Within GW (G₀W₀@r2SCAN), tilasite (CaMg(AsO4)F) is found to have a theoretical least direct gap of 7.78 eV, a quasiparticle weight at valence top of 0.80, a quasiparticle weight at conduction bottom of 0.85, a theoretical band gap with spin-orbit coupling of 7.78 eV and a theoretical least direct gap with spin-orbit coupling of 7.78 eV.
Within hybrid DFT (HSE06), F1 O4 Rb3 S1 (I4/mcm, No. 140) is found to have a theoretical least direct gap of 7.12 eV and a theoretical band gap with spin-orbit coupling of 7.06 eV.
Cs2RaI4 (C2/m) was studied in hybrid DFT (HSE06), where its theoretical least direct gap equals 4.52 eV, its theoretical band gap with spin-orbit coupling equals 4.13 eV and its theoretical least direct gap with spin-orbit coupling equals 4.28 eV.
Within hybrid DFT (HSE06), C8H6S2 (P2_1/c, No. 14) is found to have a theoretical least direct gap of 3.37 eV and a theoretical band gap with spin-orbit coupling of 3.21 eV.
Within hybrid DFT (HSE06), Fr1 O4 Rb1 S1 (P3m1, No. 156) is found to have a theoretical least direct gap of 6.43 eV, a theoretical band gap with spin-orbit coupling of 6.34 eV and a theoretical least direct gap with spin-orbit coupling of 6.39 eV.
Within r2SCAN+rVV10, Ag2 Cl6 K1 Pu1 (R-3, No. 148) is found to have a theoretical least direct gap of 1.08 eV and a theoretical band gap with spin-orbit coupling of 0.93 eV.
C18H30Br2N6O8 (P-1, No. 2) was studied in hybrid DFT (HSE06), where its theoretical least direct gap equals 2.94 eV and its theoretical band gap with spin-orbit coupling equals 2.94 eV.
F6 H3 O1 Sb1 (I2_13, No. 199) was studied in hybrid DFT (HSE06), where its theoretical least direct gap equals 7.64 eV, its theoretical band gap with spin-orbit coupling equals 7.45 eV and its theoretical least direct gap with spin-orbit coupling equals 7.64 eV.
Within r2SCAN+rVV10, H2 Li1 O2 P1 (C2/m, No. 12) is found to have a theoretical least direct gap of 5.70 eV.
Bi1 Eu4 I5 (C2/m, No. 12) was studied in hybrid DFT (HSE06), where its theoretical least direct gap equals 1.54 eV.
Fe1 O8 Pt3 (P6_3mc, No. 186) was studied in hybrid DFT (HSE06), where its theoretical least direct gap equals 0.31 eV.
Ba2 Hg1 S5 (Pnma, No. 62) (cell and ions relaxed in r2SCAN+rVV10) was studied in G₀W₀@HSE06, where its theoretical least direct gap equals 3.52 eV.
Within hybrid DFT (HSE06), In1 O9 Ta3 (P2_1/m, No. 11) is found to have a theoretical least direct gap of 4.58 eV.
Within hybrid DFT (HSE06), Ba2 Co1 O2 Te2 Zn1 (P3m1, No. 156) is found to have a theoretical least direct gap of 2.54 eV and a theoretical band gap with spin-orbit coupling of 2.51 eV.
B2 Be2 F1 K1 O6 Sr1 (P6_3/m, No. 176) was studied in DFT (r2SCAN), where its theoretical least direct gap equals 5.66 eV.
Within hybrid DFT (HSE06), Ag2 Si1 Te4 Zn1 (I-4, No. 82) is found to have a theoretical least direct gap of 1.56 eV and a theoretical band gap with spin-orbit coupling of 1.35 eV.
Within hybrid DFT (HSE06), BaAuSbSe3 (P21/m) is found to have a theoretical least direct gap of 1.06 eV, a theoretical band gap with spin-orbit coupling of 0.85 eV and a theoretical least direct gap with spin-orbit coupling of 0.95 eV.
B1 Cl12 Sc7 (R3, No. 146) was studied in DFT (r2SCAN), where its theoretical least direct gap equals 0.39 eV.
Within hybrid DFT (HSE06), Cs4 Ga2 Se5 (P-1, No. 2) is found to have a theoretical least direct gap of 3.25 eV and a theoretical band gap with spin-orbit coupling of 3.22 eV.
O3 U1 (Cmcm, No. 63) was studied in hybrid DFT (HSE06), where its theoretical least direct gap equals 3.66 eV. Experimentally, O3 U1 (P21) has a band gap of 2.17 eV (experimental value quoted from Idriss).
Within DFT (r2SCAN), Wadsley–Roth Nb12WO33 is found to have a theoretical least direct gap of 2.65 eV and a theoretical band gap with spin-orbit coupling of 2.50 eV.
As1 Ba3 N1 (P6_3/mmc, No. 194) was studied in hybrid DFT (HSE06), where its theoretical least direct gap equals 1.46 eV.
Within DD-RSH-CAM with spin-orbit coupling, ZrSe3 (P21/m) (on the r2SCAN+rVV10 structure) is found to have a theoretical least direct gap of 1.39 eV.
KEuPSe4 (Pnma) was studied in hybrid DFT (HSE06), where its theoretical least direct gap equals 1.60 eV. As measured, KEuPSe4 (P21/m) has a band gap of 1.88 eV.
Sr2FeTaO6 (P21/c) was studied in hybrid DFT (HSE06), where its theoretical least direct gap equals 3.67 eV and its theoretical band gap with spin-orbit coupling equals 3.60 eV. As measured, Sr2FeTaO6 (alloy, Pnma) has a band gap of 2.08 eV (nanostructure, diffuse reflectance).
Within hybrid DFT (HSE06), C16H14Cu2I2N4S2 (P2_1/c, No. 14) is found to have a theoretical least direct gap of 2.52 eV, a theoretical band gap with spin-orbit coupling of 2.46 eV and a theoretical least direct gap with spin-orbit coupling of 2.46 eV.
Within hybrid DFT (HSE06), Cd1 S1 (P6_3mc, No. 186) is found to have a theoretical least direct gap of 2.17 eV and a theoretical band gap with spin-orbit coupling of 2.16 eV. As measured, Cd1 S1 (hexagonal (greenockite)) has a band gap of 2.42 eV (direct). As measured, Cd1 S1 (zincblende, F-43m) has a band gap of 2.4 eV (300 K, direct).
O3 Sr1 Zn2 (Immm, No. 71) was studied in hybrid DFT (HSE06), where its theoretical least direct gap equals 3.62 eV, its theoretical band gap with spin-orbit coupling equals 2.98 eV, its density equals 5.96 g/cm³ and its energy above competing phases equals 45 meV/atom.
Within hybrid DFT (HSE06), In1 O6 Sb1 Zn2 (R3, No. 146) is found to have a theoretical least direct gap of 3.15 eV and a theoretical band gap with spin-orbit coupling of 3.14 eV.
Within DFT (r2SCAN), Dy1 Li1 Rh1 Sb1 (F-43m, No. 216) (remark: 4f levels left out) is found to have a theoretical least direct gap of 1.21 eV, a theoretical band gap with spin-orbit coupling of 0.90 eV and a theoretical least direct gap with spin-orbit coupling of 1.19 eV.
Cu1 S3 Sc1 Sn1 (Pnma, No. 62) was studied in hybrid DFT (HSE06), where its theoretical least direct gap equals 2.08 eV, its theoretical band gap with spin-orbit coupling equals 1.67 eV, its density equals 4.54 g/cm³ and its energy above competing phases equals 54 meV/atom.
Within hybrid DFT (HSE06), As1 O4 Pd1 (Cm, No. 8) is found to have a theoretical least direct gap of 1.37 eV.